Calculated properties

According to r2SCAN, monoclinic Sr<sub>2</sub>As<sub>2</sub>O<sub>2</sub>Se<sub>3</sub> in C2/m, monoclinic has a computed energy gap of 1.09 eV.
At the r2SCAN level, rhombohedral SiP in R3m, rhombohedral shows a computed energy gap of 0.54 eV. When SiP (Cmc21) is measured, the band gap is 1.71 eV.
According to HSE06, YScO2Te in P21/m has a computed energy gap of 2.04 eV.
According to HSE06, trigonal Li<sub>2</sub>NpBr<sub>6</sub> in P-31m, trigonal has a computed energy gap of 3.00 eV.
According to HSE06, Cr3N in P6322 (-4.5% biaxial strain in the (0001) plane) has a computed energy gap of 0.00 eV.
According to HSE06, triclinic MgCo<sub>4</sub>(P<sub>2</sub>O<sub>7</sub>)<sub>4</sub> in P1, triclinic has a computed energy gap of 0.96 eV.
At the LDA level, trigonal BaTa<sub>2</sub>O<sub>6</sub> in P-31m, trigonal shows a computed energy gap of 4.21 eV. As measured, BaTa2O6 (orthorhombic) has a band gap of 4.1 eV.
According to r2SCAN, rhombohedral CaNiPd<sub>2</sub>Ga<sub>4</sub> in R-3m, rhombohedral has a computed energy gap of 0.00 eV.
At the r2SCAN+rVV10 level, Cr1 O6 Te1 in P2_1 (no spin) shows a computed energy gap of 1.91 eV.
At the HSE06 level, monoclinic NaInCl<sub>4</sub> in P2/c, monoclinic shows a computed energy gap of 4.45 eV.
At the r2SCAN+rVV10 level, monoclinic ZnZrNb<sub>2</sub>O<sub>8</sub> in P2, monoclinic shows a computed energy gap of 3.75 eV.
According to N12-SX, a two-dimensional crystal of trigonal TeP<sub>2</sub>O<sub>6</sub>F<sub>2</sub> in P-3, trigonal (thickness of 2 layers) has a computed energy gap of 5.49 eV.
According to N12-SX, GaAl3P3As in Amm2 has a computed energy gap of 2.08 eV.
At the TPSSh level, cubic ordered Be<sub>3</sub>Cd<sub>0.5</sub>Hg<sub>0.5</sub>Se<sub>4</sub> in F-43m, cubic shows a computed energy gap of 2.62 eV.
According to HSE06, rhombohedral Ag<sub>3</sub>TeSe<sub>3</sub>Br in R3m, rhombohedral has a computed energy gap of 1.66 eV.
According to HSEsol, tetragonal MgLaIrGe<sub>2</sub> in I-4m2, tetragonal has a computed energy gap of 0.00 eV.